{"formula": "tetragonal Mn4FeIr5", "sg": "P4/m", "xc": "r²SCAN", "maximum magnetic moment on an individual atom [Bohr magnetons]": 3.44, "volume magnetization μ0M [T]": 0.00, "absolute value of the spin polarization at EF [%]": 0.0, "magnetic energy difference ΔE = E_other − EFM (lowest-energy other order) [meV per magnetic atom]": -131}
{"formula": "orthorhombic Rb2CrBrCl3", "sg": "Aea2", "experimental value": "Rb2CrBrCl3 (phase not stated): saturation magnetisation 0.225 T", "xc": "r2SCAN+U+rVV10", "remark": "the magnetic order is undecided", "maximum magnetic moment on an individual atom [Bohr magnetons]": 3.47, "volume magnetization μ0M [T]": 0.23, "magnetic energy difference ΔE = E_other − EFM (lowest-energy other order) [meV per magnetic atom]": 0.0}
{"formula": "trigonal CsCrVCl6", "sg": "P3m1", "xc": "r2SCAN+U+rVV10", "maximum magnetic moment on an individual atom [Bohr magnetons]": 2.66, "volume magnetization μ0M [T]": 0.00, "magnetic energy difference ΔE = E_other − EFM (lowest-energy other order) [meV per magnetic atom]": -83}
{"formula": "orthorhombic Mn(OH)F", "sg": "Pmn21", "xc": "r2SCAN+U", "maximum magnetic moment on an individual atom [Bohr magnetons]": 4.26, "volume magnetization μ0M [T]": 0.00, "magnetic energy difference ΔE = E_other − EFM (lowest-energy other order) [meV per magnetic atom]": -25}
{"formula": "CuBr2", "sg": "P21/c", "experimental value": "CuBr2 (C2/m): ordered moment 0.39 μB (for Cu, at 1.8 K, by neutron diffraction, on a powder)", "xc": "r2SCAN+D4", "maximum magnetic moment on an individual atom [Bohr magnetons]": 0.49, "volume magnetization μ0M [T]": 0.00, "magnetic energy difference ΔE = E_other − EFM (lowest-energy other order) [meV per magnetic atom]": -7}
{"formula": "rhombohedral V2CoB6", "sg": "R-3m", "xc": "GGA-PBE", "maximum magnetic moment on an individual atom [Bohr magnetons]": 0.82, "volume magnetization μ0M [T]": 0.00, "absolute value of the spin polarization at EF [%]": 0.0, "magnetic energy difference ΔE = E_other − EFM (lowest-energy other order) [meV per magnetic atom]": -8}
{"formula": "monoclinic KNiF4", "sg": "P21/c", "xc": "r2SCAN+rVV10", "maximum magnetic moment on an individual atom [Bohr magnetons]": 0.90, "volume magnetization μ0M [T]": 0.15, "magnetic energy difference ΔE = E_other − EFM (lowest-energy other order) [meV per magnetic atom]": 0.0}
{"formula": "NpSiTe", "sg": "P21/m", "xc": "r²SCAN", "remark": "the magnetic order is undecided", "maximum magnetic moment on an individual atom [Bohr magnetons]": 3.60, "volume magnetization μ0M [T]": 0.00, "absolute value of the spin polarization at EF [%]": 0.0, "magnetic energy difference ΔE = E_other − EFM (lowest-energy other order) [meV per magnetic atom]": -1}
{"formula": "monoclinic Li2MgNi4O8", "sg": "C2/m", "xc": "r²SCAN", "remark": "the magnetic order is undecided", "maximum magnetic moment on an individual atom [Bohr magnetons]": 1.36, "volume magnetization μ0M [T]": 0.35, "absolute value of the spin polarization at EF [%]": 99, "magnetic energy difference ΔE = E_other − EFM (lowest-energy other order) [meV per magnetic atom]": 1.2}
{"formula": "rhombohedral Co2Ni2Be3Ge", "sg": "R-3m", "xc": "r²SCAN", "maximum magnetic moment on an individual atom [Bohr magnetons]": 0.71, "volume magnetization μ0M [T]": 0.00, "absolute value of the spin polarization at EF [%]": 0.0, "magnetic energy difference ΔE = E_other − EFM (lowest-energy other order) [meV per magnetic atom]": -35}
{"formula": "cubic EuPd3", "sg": "Pm-3m", "xc": "GGA-PBE", "maximum magnetic moment on an individual atom [Bohr magnetons]": 6.45, "volume magnetization μ0M [T]": 1.03, "absolute value of the spin polarization at EF [%]": 77, "magnetic energy difference ΔE = E_other − EFM (lowest-energy other order) [meV per magnetic atom]": 5}
{"formula": "triclinic MnVO4", "sg": "P-1", "xc": "GGA-PBE", "maximum magnetic moment on an individual atom [Bohr magnetons]": 2.93, "volume magnetization μ0M [T]": 0.00, "magnetic energy difference ΔE = E_other − EFM (lowest-energy other order) [meV per magnetic atom]": -67}
{"formula": "rhombohedral Gd2LuPt2", "sg": "R-3", "xc": "r²SCAN", "remark": "the magnetic order is undecided", "maximum magnetic moment on an individual atom [Bohr magnetons]": 7.16, "volume magnetization μ0M [T]": 1.47, "absolute value of the spin polarization at EF [%]": 9, "magnetic energy difference ΔE = E_other − EFM (lowest-energy other order) [meV per magnetic atom]": 4}
{"formula": "orthorhombic Cu2Pd5O8", "sg": "Immm", "xc": "r²SCAN", "maximum magnetic moment on an individual atom [Bohr magnetons]": 0.71, "volume magnetization μ0M [T]": 0.08, "absolute value of the spin polarization at EF [%]": 40, "magnetic energy difference ΔE = E_other − EFM (lowest-energy other order) [meV per magnetic atom]": 6}
{"formula": "tetragonal Sr2NiO2Br2", "sg": "I4/mmm", "xc": "r2SCAN+U+rVV10", "maximum magnetic moment on an individual atom [Bohr magnetons]": 1.63, "volume magnetization μ0M [T]": 0.00, "magnetic energy difference ΔE = E_other − EFM (lowest-energy other order) [meV per magnetic atom]": -98}
{"formula": "tetragonal Cs2KVF6", "sg": "I4/mmm", "xc": "GGA-PBE", "maximum magnetic moment on an individual atom [Bohr magnetons]": 1.51, "volume magnetization μ0M [T]": 0.12, "magnetic energy difference ΔE = E_other − EFM (lowest-energy other order) [meV per magnetic atom]": 0.0}
{"formula": "YMnRh", "sg": "Imma", "xc": "r²SCAN", "maximum magnetic moment on an individual atom [Bohr magnetons]": 3.63, "volume magnetization μ0M [T]": 0.00, "absolute value of the spin polarization at EF [%]": 0.0, "magnetic energy difference ΔE = E_other − EFM (lowest-energy other order) [meV per magnetic atom]": -126}
{"formula": "tetragonal MnFe3N", "sg": "P4/mmm", "xc": "r²SCAN", "maximum magnetic moment on an individual atom [Bohr magnetons]": 3.25, "volume magnetization μ0M [T]": 0.98, "absolute value of the spin polarization at EF [%]": 39, "magnetic energy difference ΔE = E_other − EFM (lowest-energy other order) [meV per magnetic atom]": -13}
{"formula": "VCl2·2H2O", "sg": "C2/m", "xc": "HSE06+D3", "maximum magnetic moment on an individual atom [Bohr magnetons]": 2.23, "volume magnetization μ0M [T]": 0.00, "magnetic energy difference ΔE = E_other − EFM (lowest-energy other order) [meV per magnetic atom]": -26}
{"formula": "cubic LiTi2Ga", "sg": "Fm-3m", "xc": "r²SCAN", "maximum magnetic moment on an individual atom [Bohr magnetons]": 0.93, "volume magnetization μ0M [T]": 0.00, "absolute value of the spin polarization at EF [%]": 0.0, "magnetic energy difference ΔE = E_other − EFM (lowest-energy other order) [meV per magnetic atom]": -27}
{"formula": "NaCaFeF6", "sg": "P3", "xc": "r²SCAN", "maximum magnetic moment on an individual atom [Bohr magnetons]": 4.03, "volume magnetization μ0M [T]": 0.00, "magnetic energy difference ΔE = E_other − EFM (lowest-energy other order) [meV per magnetic atom]": -1}
{"formula": "Mn2NiAl2", "sg": "I4/mmm", "xc": "r²SCAN", "maximum magnetic moment on an individual atom [Bohr magnetons]": 3.02, "volume magnetization μ0M [T]": 0.00, "absolute value of the spin polarization at EF [%]": 0.0, "magnetic energy difference ΔE = E_other − EFM (lowest-energy other order) [meV per magnetic atom]": -51}
{"formula": "Mg2NiRh4PtB2", "sg": "P4/mbm", "xc": "r²SCAN", "maximum magnetic moment on an individual atom [Bohr magnetons]": 1.04, "volume magnetization μ0M [T]": 0.14, "absolute value of the spin polarization at EF [%]": 12, "magnetic energy difference ΔE = E_other − EFM (lowest-energy other order) [meV per magnetic atom]": 21}
{"formula": "rhombohedral Lu2Rh17", "sg": "R-3m", "xc": "r²SCAN", "maximum magnetic moment on an individual atom [Bohr magnetons]": 0.68, "volume magnetization μ0M [T]": 0.17, "absolute value of the spin polarization at EF [%]": 14, "magnetic energy difference ΔE = E_other − EFM (lowest-energy other order) [meV per magnetic atom]": 43}
{"formula": "cubic HeFeF3", "sg": "Pm-3m", "xc": "r2SCAN+U", "maximum magnetic moment on an individual atom [Bohr magnetons]": 4.08, "volume magnetization μ0M [T]": 0.00, "magnetic energy difference ΔE = E_other − EFM (lowest-energy other order) [meV per magnetic atom]": -172.6}
{"formula": "monoclinic Sr2ZnGeN", "sg": "P21/m", "xc": "r2SCAN+rVV10", "maximum magnetic moment on an individual atom [Bohr magnetons]": 0.05, "volume magnetization μ0M [T]": 0.02, "absolute value of the spin polarization at EF [%]": 52}
{"formula": "KNiCoSe3", "sg": "C2221", "xc": "r²SCAN", "maximum magnetic moment on an individual atom [Bohr magnetons]": 2.06, "volume magnetization μ0M [T]": 0.00, "absolute value of the spin polarization at EF [%]": 0.0, "magnetic energy difference ΔE = E_other − EFM (lowest-energy other order) [meV per magnetic atom]": -22.3}
{"formula": "tetragonal Co2Ni2Zn", "sg": "I4/mmm", "xc": "r²SCAN", "maximum magnetic moment on an individual atom [Bohr magnetons]": 1.99, "volume magnetization μ0M [T]": 0.00, "absolute value of the spin polarization at EF [%]": 0.0, "magnetic energy difference ΔE = E_other − EFM (lowest-energy other order) [meV per magnetic atom]": -8}
{"formula": "TiCrAs", "sg": "I4/mmm", "xc": "r²SCAN", "maximum magnetic moment on an individual atom [Bohr magnetons]": 2.70, "volume magnetization μ0M [T]": 0.00, "absolute value of the spin polarization at EF [%]": 0.0, "magnetic energy difference ΔE = E_other − EFM (lowest-energy other order) [meV per magnetic atom]": -230}
{"formula": "orthorhombic MnMoO4 (manganese molybdate)", "sg": "Cmmm", "xc": "r2SCAN+U", "maximum magnetic moment on an individual atom [Bohr magnetons]": 3.36, "volume magnetization μ0M [T]": 0.91, "magnetic energy difference ΔE = E_other − EFM (lowest-energy other order) [meV per magnetic atom]": 34}
{"formula": "rhombohedral Li3Cu2Cr5Se10", "sg": "R3m", "xc": "r2SCAN+rVV10", "remark": "the magnetic order is undecided", "maximum magnetic moment on an individual atom [Bohr magnetons]": 3.02, "volume magnetization μ0M [T]": 0.47, "absolute value of the spin polarization at EF [%]": 90, "magnetic energy difference ΔE = E_other − EFM (lowest-energy other order) [meV per magnetic atom]": 0.0}
{"formula": "Cu2Al2HTe4", "sg": "P1", "xc": "r²SCAN", "remark": "the magnetic order is undecided", "maximum magnetic moment on an individual atom [Bohr magnetons]": 0.15, "volume magnetization μ0M [T]": 0.00, "absolute value of the spin polarization at EF [%]": 0.0, "magnetic energy difference ΔE = E_other − EFM (lowest-energy other order) [meV per magnetic atom]": -2.4}